## ErIrGe [Pnma]
r2SCAN results
formation energy: -1.05 eV atom⁻¹

## IrSrSi [Cmce]
r2SCAN results
density of states at the Fermi level with spin-orbit coupling: 0.29 per eV per atom

## Sr2ZnPdO5 [Cmc21], Nd on Pd's site
r2SCAN with HSE06 band edges results
remark: further charges may be stable; 4f levels left out
transition level ε(0/1-) measured from the VBM: 0.30 eV
transition level ε(0/1-) measured down from the CBM: 1.62 eV

## rock-salt muriate of potash
LAK results
K0: 24 GPa
measured: bulk modulus 19.7 GPa (4.2 K)

## Cu2CdSiTe4 [I-4], temperature: 300
r2SCAN results
κph ∥ c (300 K, BTE, r2SCAN): 3.25 W/(m K)

## NbY6O12 [R-3]
r2SCAN and PBEsol results
strongest infrared line wavenumber: 329 1/cm
IIR of the strongest band: 5360 km/mol
total IR intensity: 19023 km/mol
max. polar LO freq.: 576 1/cm

## BiGa3In [C2/m]
r2SCAN results
occupied Ga 4p band center relative to the Fermi level: -3.88 eV
Bi 6s electron count per atom (filled states): 1.8
occupied Bi 6s band center relative to the Fermi level: -10.73 eV
Bi 6p electron count per atom (filled states): 3.0
occupied Bi 6p band center relative to the Fermi level: -2.69 eV

## SnAg2La8 [C2/m]
r2SCAN results
K0: 38 GPa

## rutile PtO2 [P42/mnm]
HSE06+SOC results
intrinsic electrical conductivity in the a direction divided by the relaxation time at 600 K: 0.0038 ×10¹⁸ per Ω m s
intrinsic electrical conductivity in the a direction divided by the relaxation time at 900 K: 0.077 ×10¹⁸ per Ω m s
relaxation-time-normalized electrical conductivity of the undoped crystal parallel to the c axis at 600 K: 0.0023 ×10¹⁸ per Ω m s
relaxation-time-normalized electrical conductivity of the undoped crystal parallel to the c axis at 900 K: 0.050 ×10¹⁸ per Ω m s

## Hg2STe [P-4m2], (001) biaxial strain, ε = +3%
PBEsol results
lowest zone-centre optic mode frequency (negative when imaginary): 19.42 1/cm

## dwornikite (NiSO4·H2O), absolute temperature 300 K
r2SCAN+U results
phonon frequency below which 50% of the heat is carried: 71 1/cm

## AgTh2 [I4/mcm], (321) facet
r2SCAN+rVV10 results
work function φ: 3.42 eV

## MnRhP [Pnma]
r2SCAN results
formation energy: -0.75 eV atom⁻¹

## strontium metasilicate (SrSiO3) [P-1]
r2SCAN results
conduction-band effective mass: 0.49 m_0

## Sn2TeBr2 [R-3m]
r2SCAN+rVV10 results
energy above the ground-state hull: 53 meV per atom
atomisation energy per atom: 3.04 eV atom⁻¹
volumetric mass density: 5.27 g/cm³
formation energy with SOC: -0.546 eV atom⁻¹

## CrCoSe4 [P2/m]
r2SCAN+rVV10 results
volume dependence of the magnetic moment, ∂ln m/∂ln V: 0.45
inverse volume compressibility: 50.4 GPa

## ScLa2As2 [P4/mbm]
r2SCAN+rVV10 results
remark: metallic, and in good metals electrons carry most of the heat
bulk-to-shear modulus ratio: 2.01
longitudinal wave velocity: 4.47 km/s
transverse wave speed cT: 2.45 km/s
average sound velocity: 2.73 km/s
θ_Debye: 275 K
κ_min: 0.60 W/(m K)

## IrRhCaO6 [P-31c]
r2SCAN results
principal component of the electric field gradient at the calcium site: -1.04 ×10²¹ V/m²
quadrupole asymmetry parameter for calcium: 0.26
absolute value of the nuclear quadrupole coupling constant of calcium: 1.02 MHz
highest Ca NQR frequency: 0.217 MHz
principal component of the electric field gradient at the rhodium site: 3.42 ×10²¹ V/m²

## Ru2ScGeP [I4mm], at the lattice parameters of LaRu2GeP
PBEsol results
lowest zone-centre optic mode frequency (negative when imaginary): 74.36 1/cm

## SnRbI2Br [P21/m]
r2SCAN+rVV10 results
electron density-of-states effective mass: 0.90 m_0
effective density of states in the conduction band at 300 K: 2.2e+19 per cm³
ΔE to next CB: 0.05 eV
effective mass of holes: 1.4 m_0
mdh*: 2.4 m_0
NV (300 K): 9.1e+19 per cm³

## Ni2PTe2 [P63/mmc]
r2SCAN+rVV10 results
small-sphere absorption in water over the 400–700 nm range: 18 μm²/μm³
small-sphere absorption in water over the 700–1350 nm range: 5.4 μm²/μm³

## palmierite-type strontium orthovanadate
HSE06+BSE results
binding energy Eb of the lowest-energy direct exciton: 1.926 eV
energy of the first bright exciton: 3.612 eV
refractive index n at 589 nm with electron-hole interaction: 2.022

## ZnAu2Ba5 [I4/mcm]
r2SCAN results
inverse volume compressibility: 19.9 GPa

## Al8HfY3 [P3m1]
r2SCAN results
avg. Bader vol. (Y): 16.6 Å^3
avg. Bader vol. (Hf): 19.6 Å^3
avg. Bader vol. (Al): 20.4 Å^3

## Ba5Ag2Zn [I4/mcm]
r2SCAN results
C11: 25.9 GPa
C12: 13.4 GPa
C13: 13.3 GPa
C33: 23.0 GPa
C44: 6.0 GPa
C66: 7.9 GPa

## EuThGe2O7 [C2]
r2SCAN results
total magnetic moment per atom: 0.63 Bohr magnetons per atom

## CaCoPoO5 [C2/c]
r2SCAN+U results
electron density-of-states effective mass: 0.49 m_0
effective density of states in the conduction band at 300 K: 8.6e+18 per cm³
energy offset of the next same-spin conduction band: 1.13 eV
effective mass of holes: 24 m_0
mdh*: 21 m_0
NV (300 K): 2.3e+21 per cm³

## stillwellite-type strontium borophosphate, electrons as charge carriers
r2SCAN+SOC results
S at carrier concentration 1e+18 cm⁻³ and T = 600 K: -493 uV/K
S at carrier concentration 1e+19 cm⁻³ and T = 600 K: -297 uV/K
S at carrier concentration 1e+20 cm⁻³ and T = 600 K: -123 uV/K

## ThSrNa2Se4 [P2/m]
r2SCAN+rVV10 results
energy above the ground-state hull: 24 meV per atom
atomisation energy per atom: 4.56 eV atom⁻¹
volumetric mass density: 5.09 g/cm³
formation energy with SOC: -1.892 eV atom⁻¹

## Cs3IF2 [Immm]
HSE06 results
computed energy band gap: 5.27 eV

## GaPd2Ba [Pmmn]
r2SCAN results
volumetric mass density: 7.37 g/cm³
formation energy with respect to competing phases: -5 meV per atom
atomisation energy per atom: 4.00 eV atom⁻¹
total density of states (TDOS) at EF: 0.33 per eV per atom

## Sb2TeS2 [R-3m], electrons
r2SCAN+SOC results
remark: The undoped crystal's own electrons and holes change the coefficient by 10 μV/K or more up to 10¹⁹ per cm³ at 900 K, and the second set's often at heavier doping and lower temperature too. Those values hang on the gap, and on giving electrons and holes the same relaxation time. r2SCAN usually makes a gap too narrow. HSE06 gives these bands a gap of 1.08 eV
(S²σ/τ)_max at T = 600 K subject to abs(S) ≥ 100 μV/K: 36 ×10¹⁰ W/(m K² s)